DFT results

KAuS2O8 (P-1, #2) by GGA-PBEsol -> E_form -1.3 eV atom⁻¹
manganese phosphide (Mn2P) (P6_3/mmc, #194) by PET-OMat-S (machine-learned potential) -> E_form -0.3 eV atom⁻¹
Ge2ZrSnO6 (Pm) by HSE06 hybrid DFT -> E_form -1.9 eV atom⁻¹
rubidium potassium uranium sulfide (Rb3K2US6) (C2/m, #12) by r2SCAN+rVV10 -> E_form -1.4 eV atom⁻¹
La2PdPt3Ga2 (P3m1) by r2SCAN meta-GGA -> E_form -1.0 eV atom⁻¹
lithium calcium nickel oxide (LiCa6Ni3O12) (C2, #5) by r2SCAN meta-GGA -> E_form -2.3 eV atom⁻¹
Tl2CdNp3O12 (C2/m) by r2SCAN meta-GGA -> E_form -2.3 eV atom⁻¹
magnesium rhodium antimonide (MgRhSb) (Pnma, #62) by r2SCAN meta-GGA -> E_form -0.5 eV atom⁻¹
Co2TiSi (Fm-3m) by r2SCAN meta-GGA -> E_form -0.7 eV atom⁻¹ [expt.: formation enthalpy = -245.6 kJ/mol, or -0.6364 eV/atom (powder, 298 K, high-temperature direct synthesis calorimetry)]
Cu2PdGa (P4/mmm) by r2SCAN meta-GGA -> E_form -0.3 eV atom⁻¹
Hf5Pd intermetallic (P4/mmm, #123) by HSE06 hybrid DFT -> E_form -0.2 eV atom⁻¹
MgZrO3 (R3c) by DFT-LDA -> E_form -3.5 eV atom⁻¹